rhombohedral GaAuBi2 in R3m, rhombohedral; AM05; mean atomic volume 32 A^3/atom
monoclinic Mg5Zn12Al2 in C2/m, monoclinic; DFT-r2SCAN; (ρλ)_max (worst transport axis) 15.3 ×10⁻¹⁶ Ω m²
trigonal Ta2VSi2C5 in P3m1, trigonal; PBEsol+DMFT; largest long-lived d-shell local moment in the paramagnetic state 0.088 μB; maximum equal-time d-shell moment 1.670 μB; quasiparticle mass enhancement factor m*/mb 1.039
tetragonal CaPd2P2(101) slab in I4/mmm, tetragonal, outermost layer half a layer of Ca, subsurface Pd; DFT-r2SCAN; azimuthally averaged tensile surface stress 0.7 N/m
interface of CdS1−xSex (x = 0.8125) with InP1−xSbx (x = 0.125), coherently strained to (110)-oriented InP0.875Sb0.125; HSE06 + SOC; ΔEv (CdS0.1875Se0.8125 relative to InP0.875Sb0.125) -0.672 eV; calculated band gap of CdS0.1875Se0.8125 1.462 eV; calculated band gap of InP0.875Sb0.125 0.912 eV
tetragonal BiO2 (bismuth tetroxide) in P4_2/mnm, tetragonal, started as rutile; DFT-r2SCAN; mean atomic volume 15 A^3/atom; vs measured: BiO2 (P21/m): volume 23.80 Å³/atom (298 K, diffraction)
a-HfSiO4, Cd atom occupying a Si site, mean over sites; DFT-HSE06 (remark: this method failed its lab check; a learned potential made the glass); trap level Et − Ev (0/-) 2.48 eV; trap depth Ec − Et (0/-) 3.46 eV; trap level Et − Ev (-/2-) 1.95 eV; trap depth Ec − Et (-/2-) 3.99 eV; trap level Et − Ev (0/2-) 2.21 eV; trap depth Ec − Et (0/2-) 3.72 eV
orthorhombic Ba5As2O2 in Ima2, orthorhombic; r2SCAN+rVV10; C44 23.5 GPa; C55 16.0 GPa; C66 19.5 GPa
tetragonal Hf3Pd in P4/mmm, tetragonal; DFT-r2SCAN; lowest zone-centre optic mode frequency (negative when imaginary) 90.62 cm^-1; phonon-limited basal-plane resistivity at 300 K 44.31 μΩ·cm; phonon-limited resistivity along the c axis at 300 K 45.87 μΩ·cm; electron-phonon coupling constant λ 0.603; average distance an electron travels between collisions at 300 K 3.264 nm
monoclinic Y4SnAsTe2 in P2/m, monoclinic; r2SCAN+rVV10; Y 4d projected DOS at the Fermi level (states/eV per Y atom) 0.42; Sn 5s projected DOS at the Fermi level (states/eV per Sn atom) 0.002; Sn 5p projected DOS at the Fermi level (states/eV per Sn atom) 0.11; As 4s projected DOS at the Fermi level (states/eV per As atom) 0.002; As 4p projected DOS at the Fermi level (states/eV per As atom) 0.049; Te 5s projected DOS at the Fermi level (states/eV per Te atom) 0.002
cubic Ba4CaSb3O12 in Im-3m, cubic; DFT-r2SCAN; reflectivity at 450 nm 11 %; reflectivity at 550 nm 9 %; reflectivity at 633 nm 8 %; reflectivity at 650 nm 8 %
B2NP in I-42d, -1% uniaxial strain along [100]; PET-OMAD-S (machine-learned potential); strain energy per atom 1.195 meV per atom; uniaxial tensile stress (negative in compression) -4.354 GPa
CsCl-type MgRh in Pm-3m; DFT-r2SCAN; Mg-projected mean phonon frequency 281 cm^-1; Rh-projected mean phonon frequency 130 cm^-1
orthorhombic BaCl2·H2O in Pnma, orthorhombic, K atom occupying a Ba lattice site; r2SCAN with HSE06 band edges (remark: further charges may be stable); trap level Et − Ev (0/-) 1.59 eV; trap depth Ec − Et (0/-) 5.03 eV
orthorhombic FeNi5 in Cmmm, orthorhombic; DFT-PBEsol; current-weighted average electron MFP ⟨ℓ⟩ at 300 K 70 nm; net majority-spin polarisation of the electric current 89 %
rhombohedral Ag2TeBr6 in R-3, rhombohedral; MACE-MPA-0+D3(BJ) (machine-learned potential) (remark: without LO-TO splitting); highest phonon wavenumber at q = 0 (without LO–TO splitting) 173 cm^-1
orthorhombic Mo2C (dimolybdenum carbide) in Pnnm, orthorhombic, (101) facet, outermost layer Mo, subsurface C; DFT-r2SCAN; surface energy per unit area 2.5 J/m2
tetragonal Hf5Fe4Ir in P4/mmm, tetragonal; DFT-r2SCAN; incompressibility 168 GPa
tetragonal Hf4O5 in I4/m, tetragonal; DFT-r2SCAN; net magnetic moment μ 0.0 Bohr magnetons per atom
tetragonal TiRuPtGa in I-4m2, tetragonal; DFT-r2SCAN; (ρλ)_max (worst transport axis) 98.9 ×10⁻¹⁶ Ω m²
BaAg10Ga2 in Fmmm; DFT-r2SCAN; avg. Bader vol. (Ba) 25.2 Å^3; avg. Bader vol. (Ag) 19.4 Å^3; avg. Bader vol. (Ga) 16.4 Å^3
monoclinic V2O5 (vanadium(V) oxide) in Cc, monoclinic, F atom occupying an O lattice site, site 4a at 0.39 0.24 0.61; r2SCAN with HSE06 band edges (remark: further charges may be stable); emission linewidth at 300 K for hole capture by the 0 charge state 0.63 eV
stibnite (antimony sulfide); vdW-DF3-opt2; cell length a 11.319 Å; lattice constant b 3.868 Å; c 11.061 Å; vs measured: a = 11.314, b = 3.837, c = 11.234 Å (293 K, diffraction, on the paper's own axes)
rock-salt magnesium sulphide in Fm-3m, cubic, P atom occupying a S lattice site; r2SCAN with HSE06 band edges; photoluminescence linewidth at 300 K for recombination of a conduction-band electron with the defect in charge state 0 0.47 eV
cubic Ag3Te in Pm-3m, cubic; DFT-r2SCAN; Re(ε) at 633 nm 16; Im(ε) at 633 nm 17
TiCo2Ga in Fm-3m, +3% biaxial strain in the (001) plane; r2SCAN-L; net magnetic moment μ 0.3 Bohr magnetons per atom; vs measured: unstrained TiCo2Ga (L2_1, Fm-3m): saturation moment per atom 0.2 μB
orthorhombic BaO3(010) slab in Aea2, orthorhombic, 3.6 Å film; DFT-PBEsol; E_vac − E_VBM 4.4 eV
triclinic C14H17N3O5 in P-1, triclinic; DFT-HSE06; calculated minimum vertical gap between the valence and conduction bands 3.87 eV; calculated Eg (with SOC) 3.85 eV
cubic LuAuSn in F-43m, cubic; DFT-HSE06; calculated minimum vertical gap between the valence and conduction bands 1.35 eV
NbNi4Rh in F-43m; DFT-r2SCAN; slope of ln(magnetic moment) vs. ln(volume) 1.92; bulk modulus 241 GPa
monoclinic Bi2CuNbO6 in P2_1/c, monoclinic; DFT-r2SCAN; principal component of the electric field gradient at the bismuth site -40.6 ×10²¹ V/m²; Bi quadrupolar asymmetry parameter ηQ 0.29; magnitude of the Bi quadrupole coupling constant 414 MHz; highest nuclear quadrupole resonance frequency of bismuth 68.5 MHz; principal component of the electric field gradient at the copper site 11.7 ×10²¹ V/m²; Cu quadrupolar asymmetry parameter ηQ 0.38
tetragonal La2Pd2Bi(110) slab in P4/mbm, tetragonal, outermost layer La, subsurface 2 Bi; r2SCAN+rVV10; work function φ 3.0 eV